First-principles data

When orthorhombic Na2BeS2 in Ibam is calculated with r2SCAN+rVV10, the atomic volume is 18.1 Å^3/atom.
When orthorhombic BaPdCl5 in Immm is calculated with r2SCAN+rVV10, the atomic volume is 25.8 Å^3/atom.
When Cu2NiSn in Fm-3m is calculated with MS2, the atomic volume is 13.4 Å^3/atom. Experiment gives Cu2NiSn (Fm-3m) a volume of 13.26 Å³/atom (diffraction).
We ran r2SCAN meta-GGA on LaTaO4 in Pbca and found that its atomic volume is 13.8 Å^3/atom. Experimentally, it has a volume of 13.66 Å³/atom (diffraction).
We ran HSE06 hybrid DFT on Bi2O2Se in I4/mmm and found that its atomic volume is 18.4 Å^3/atom. Experiment gives it a volume of 18.49 Å³/atom (diffraction).
We ran DFT (PBEsol) on monoclinic Ti2Ag3 in C2/m and found that its atomic volume is 16.5 Å^3/atom.
When LaAuSi in P-6m2 is calculated with r2SCAN meta-GGA, the atomic volume is 23.4 Å^3/atom.
We ran PBEsol0 on tetragonal MgIn2Se4 in I-4 and found that its atomic volume is 27.7 Å^3/atom.
When monoclinic ordered Sn0.2Ge0.8Se in C2/m (uniaxial [100] strain of +0.5%) is calculated with GAM, the atomic volume is 26.8 Å^3/atom.
We ran r2SCAN meta-GGA on monoclinic CaAsP in C2 and found that its atomic volume is 22.9 Å^3/atom.
When rhombohedral Ba2SiAl in R3m is calculated with r2SCAN meta-GGA, the atomic volume is 38.1 Å^3/atom.
When tetragonal Pt6SnSb in P4/mmm is calculated with r2SCAN meta-GGA, the atomic volume is 16.5 Å^3/atom.